When cubic rhenium trioxide (-1% biaxial strain in the (111) plane) is calculated with DFT-LDA (remark: doubtful), the mean density of states in a window of roughly ±0.2 eV centred on E<sub>F</sub> is 0.208 states/eV per atom. When Ru<sub>2</sub>NbTa (P4/mmm) is calculated with r2SCAN meta-GGA, the mean density of states in a window of roughly ±0.2 eV centred on E<sub>F</sub> is 0.822 states/eV per atom, the avg. Fermi velocity v<sub>F</sub> is 4.090 10⁵ m/s, the Drude plasma energy ħω_p averaged over directions is 5.607 eV, the ab-plane unscreened plasma frequency is 5.776 eV, the intraband plasma frequency ω<sub>p</sub> (E ∥ c) is 5.255 eV and the bulk resistivity × MFP, directional mean is 8.213 10⁻¹⁶ Ω m². When PtIr<sub>3</sub> (P-6m2) is calculated with GGA-PBE, the mean density of states in a window of roughly ±0.2 eV centred on E<sub>F</sub> is 1.430 states/eV per atom and the avg. Fermi velocity v<sub>F</sub> is 4.027 10⁵ m/s. We ran AM05 on AlCuRu<sub>2</sub> (I-4m2) and found that its mean density of states in a window of roughly ±0.2 eV centred on E<sub>F</sub> is 0.964 states/eV per atom and its avg. Fermi velocity v<sub>F</sub> is 2.628 10⁵ m/s. We ran GGA-PBE on TiTaSi (P3m1) and found that its mean density of states in a window of roughly ±0.2 eV centred on E<sub>F</sub> is 0.861 states/eV per atom and its avg. Fermi velocity v<sub>F</sub> is 3.172 10⁵ m/s. We ran PW91 on B2 ruthenium aluminide (Pm-3m) (+1.6% uniaxial strain along [110]) and found that its mean density of states in a window of roughly ±0.2 eV centred on E<sub>F</sub> is 0.780 states/eV per atom and its avg. Fermi velocity v<sub>F</sub> is 5.603 10⁵ m/s. When Ga<sub>2</sub>Au (Fm-3m) (+3% uniaxial strain along [001], other dimensions held) is calculated with GGA-PBEsol, the mean density of states in a window of roughly ±0.2 eV centred on E<sub>F</sub> is 0.321 states/eV per atom, the avg. Fermi velocity v<sub>F</sub> is 11.02 10⁵ m/s, the Drude plasma energy ħω_p averaged over directions is 7.571 eV, the ab-plane unscreened plasma frequency is 7.502 eV, the intraband plasma frequency ω<sub>p</sub> (E ∥ c) is 7.708 eV and the bulk resistivity × MFP, directional mean is 10.23 10⁻¹⁶ Ω m². When AlRh<sub>3</sub>Y (Pm-3m) is calculated with GGA-PBEsol, the mean density of states in a window of roughly ±0.2 eV centred on E<sub>F</sub> is 0.902 states/eV per atom, the Voigt–Reuss–Hill shear modulus is 38.97 GPa, the isotropic Young's modulus in the Voigt–Reuss–Hill (VRH) scheme is 106.6 GPa, the elastic constant C<sub>11</sub> is 304.8 GPa, the elastic constant C<sub>12</sub> is 49.48 GPa and the elastic constant C<sub>44</sub> is 12.42 GPa. When B2 AgMg (Pm-3m) is calculated with LAK, the mean density of states in a window of roughly ±0.2 eV centred on E<sub>F</sub> is 0.273 states/eV per atom and the avg. Fermi velocity v<sub>F</sub> is 13.79 10⁵ m/s. When Ti<sub>2</sub>HfN<sub>3</sub> (1 1 0) (I4/mmm) (4.3 Å film) is calculated with WC, the mean density of states in a window of roughly ±0.2 eV centred on E<sub>F</sub> is 0.392 states/eV per atom. When 3R-calcium disilicide (R-3m) (+1.2% uniaxial strain along [1-100]) is calculated with DFT-LDA, the mean density of states in a window of roughly ±0.2 eV centred on E<sub>F</sub> is 0.249 states/eV per atom and the avg. Fermi velocity v<sub>F</sub> is 4.116 10⁵ m/s. We ran GGA-PBE on RuFe (P4/mmm) (+1% uniaxial strain along [100]) (remark: doubtful) and found that its mean density of states in a window of roughly ±0.2 eV centred on E<sub>F</sub> is 1.423 states/eV per atom, its avg. Fermi velocity v<sub>F</sub> is 4.260 10⁵ m/s, its E(ε) − E(0) is 1.524 meV atom⁻¹ and its stress along the uniaxial loading direction (positive for tension) is 3.680 GPa. We ran GGA-PBEsol on fcc palladium (+2.25% biaxial strain in the (001) plane, other dimensions held) and found that its mean density of states in a window of roughly ±0.2 eV centred on E<sub>F</sub> is 2.228 states/eV per atom, its avg. Fermi velocity v<sub>F</sub> is 2.849 10⁵ m/s, its Drude plasma energy ħω_p averaged over directions is 7.155 eV, its ab-plane unscreened plasma frequency is 7.147 eV, its intraband plasma frequency ω<sub>p</sub> (E ∥ c) is 7.172 eV and its bulk resistivity × MFP, directional mean is 4.158 10⁻¹⁶ Ω m². Measurements on unstrained Pd (Fm-3m) find a plasma energy of 6.5 eV (crystalline, Drude fit), a plasma energy of 6.5 eV (crystalline, Drude range up to 0.16 eV, damping 0.16 eV, optical) and a plasma energy of 5.46 eV (Drude fit by eye to infrared optical constants). We ran DFT-LDA on YHg (Pm-3m) (on the lattice of YZn) and found that its mean density of states in a window of roughly ±0.2 eV centred on E<sub>F</sub> is 1.132 states/eV per atom and its avg. Fermi velocity v<sub>F</sub> is 3.533 10⁵ m/s. We ran rVV10 on MoTiN<sub>2</sub> (10-10) (P-3m1) (4.9 Å film) and found that its mean density of states in a window of roughly ±0.2 eV centred on E<sub>F</sub> is 0.499 states/eV per atom. When CdTi (P4/nmm) (+3% biaxial strain in the (001) plane, other dimensions held) is calculated with GGA-PBEsol, the mean density of states in a window of roughly ±0.2 eV centred on E<sub>F</sub> is 0.705 states/eV per atom, the avg. Fermi velocity v<sub>F</sub> is 3.138 10⁵ m/s, the Drude plasma energy ħω_p averaged over directions is 3.964 eV, the ab-plane unscreened plasma frequency is 4.085 eV, the intraband plasma frequency ω<sub>p</sub> (E ∥ c) is 3.710 eV and the bulk resistivity × MFP, directional mean is 15.40 10⁻¹⁶ Ω m². When B1 yttrium monoselenide (at 1 GPa) is calculated with GGA-PBEsol, the mean density of states in a window of roughly ±0.2 eV centred on E<sub>F</sub> is 0.487 states/eV per atom, the avg. Fermi velocity v<sub>F</sub> is 8.603 10⁵ m/s and the temperature of fusion (T<sub>fus</sub>) is 2445 K. In experiments on YSe (Fm-3m) at ambient pressure, the melting point is 2380 K (polycrystal, visual polythermal analysis). We ran rev-vdW-DF2 on ZrTi<sub>2</sub>C<sub>3</sub> (P-3m1) and found that its mean density of states in a window of roughly ±0.2 eV centred on E<sub>F</sub> is 0.150 states/eV per atom. We ran DFT-LDA on CaPd2Si2 (I4/mmm) (on the lattice of SrPd2Si2) and found that its mean density of states in a window of roughly ±0.2 eV centred on E<sub>F</sub> is 0.513 states/eV per atom. When antiperovskite MgCNi<sub>3</sub> (-3.6% biaxial strain in the (001) plane) is calculated with GGA-PBEsol, the mean density of states in a window of roughly ±0.2 eV centred on E<sub>F</sub> is 0.800 states/eV per atom, the Drude plasma energy ħω_p averaged over directions is 3.518 eV, the ab-plane unscreened plasma frequency is 3.526 eV, the intraband plasma frequency ω<sub>p</sub> (E ∥ c) is 3.503 eV, the bulk resistivity × MFP, directional mean is 10.60 10⁻¹⁶ Ω m² and the ρ<sub>0λ</sub> within the basal plane is 10.73 10⁻¹⁶ Ω m². In experiments on unstrained MgCNi3 (Pm-3m), the plasma energy is 2.11 eV (polycrystal, 300 K, Drude-Lorentz fit to infrared conductivity). We ran revPBE on CrMgPBr (Pmm2) and found that its mean density of states in a window of roughly ±0.2 eV centred on E<sub>F</sub> is 0.404 states/eV per atom, its avg. Fermi velocity v<sub>F</sub> is 2.773 10⁵ m/s, its spin polarisation in the vicinity of the Fermi level is 100 % and its maximum site-projected spin moment is 3.334 μB. When NiAs-type nickel(II) telluride (P6<sub>3</sub>/mmc) is calculated with r2SCAN meta-GGA (remark: doubtful), the mean density of states in a window of roughly ±0.2 eV centred on E<sub>F</sub> is 0.536 states/eV per atom. We ran PBE+D3(BJ) on an atomically thin sheet of TaSTe (two layers, turned 180°, S over S) and found that its mean density of states in a window of roughly ±0.2 eV centred on E<sub>F</sub> is 0.735 states/eV per atom and its binding energy per unit area between the two layers is 0.615 J m-2. When SMoO<sub>6</sub> (P4/mmm) (at 5 GPa) is calculated with GGA-PBEsol, the mean density of states in a window of roughly ±0.2 eV centred on E<sub>F</sub> is 0.388 states/eV per atom. We ran WC on AlCuAg (F-43m) and found that its mean density of states in a window of roughly ±0.2 eV centred on E<sub>F</sub> is 0.381 states/eV per atom and its avg. Fermi velocity v<sub>F</sub> is 11.46 10⁵ m/s. We ran GGA-PBEsol on TaHfC<sub>2</sub> (P-6m2) and found that its mean density of states in a window of roughly ±0.2 eV centred on E<sub>F</sub> is 0.279 states/eV per atom and its avg. Fermi velocity v<sub>F</sub> is 6.159 10⁵ m/s. We ran GGA-PBEsol on NbTaN2 (P-3m1) (on the lattice of HfTaN2) and found that its mean density of states in a window of roughly ±0.2 eV centred on E<sub>F</sub> is 0.350 states/eV per atom, its avg. Fermi velocity v<sub>F</sub> is 3.887 10⁵ m/s, its Drude plasma energy ħω_p averaged over directions is 4.404 eV, its ab-plane unscreened plasma frequency is 4.688 eV, its intraband plasma frequency ω<sub>p</sub> (E ∥ c) is 3.770 eV and its bulk resistivity × MFP, directional mean is 14.29 10⁻¹⁶ Ω m². We ran GGA-PBEsol on V (Im-3m) and found that its mean density of states in a window of roughly ±0.2 eV centred on E<sub>F</sub> is 1.703 states/eV per atom, its avg. Fermi velocity v<sub>F</sub> is 4.101 10⁵ m/s, its Drude plasma energy ħω_p averaged over directions is 8.427 eV and its bulk resistivity × MFP, directional mean is 3.375 10⁻¹⁶ Ω m². When V (Im-3m) is measured, the plasma energy is 5.29 eV (from infrared Drude fit, optical). We ran r2SCAN meta-GGA on AlB2-type niobium diboride (+2% uniaxial strain along [11-20]) and found that its mean density of states in a window of roughly ±0.2 eV centred on E<sub>F</sub> is 0.327 states/eV per atom, its avg. Fermi velocity v<sub>F</sub> is 8.362 10⁵ m/s, its Drude plasma energy ħω_p averaged over directions is 8.399 eV, its bulk resistivity × MFP, directional mean is 6.352 10⁻¹⁶ Ω m², its E(ε) − E(0) is 5.892 meV atom⁻¹ and its stress along the uniaxial loading direction (positive for tension) is 10.07 GPa. We ran DFT-LDA on AlRuTi<sub>2</sub> (P4/mmm) (on the lattice of Ti2RuCu) and found that its mean density of states in a window of roughly ±0.2 eV centred on E<sub>F</sub> is 0.860 states/eV per atom and its avg. Fermi velocity v<sub>F</sub> is 2.437 10⁵ m/s. When InAg (P-3m1) is calculated with GGA-PBEsol, the mean density of states in a window of roughly ±0.2 eV centred on E<sub>F</sub> is 0.339 states/eV per atom, the avg. Fermi velocity v<sub>F</sub> is 10.19 10⁵ m/s, the Drude plasma energy ħω_p averaged over directions is 8.599 eV, the ab-plane unscreened plasma frequency is 8.939 eV, the intraband plasma frequency ω<sub>p</sub> (E ∥ c) is 7.877 eV and the bulk resistivity × MFP, directional mean is 8.909 10⁻¹⁶ Ω m². When a sheet of HfSeTe (two layers, turned 180°, Te over Hf) is calculated with r2SCAN meta-GGA, the mean density of states in a window of roughly ±0.2 eV centred on E<sub>F</sub> is 0.139 states/eV per atom.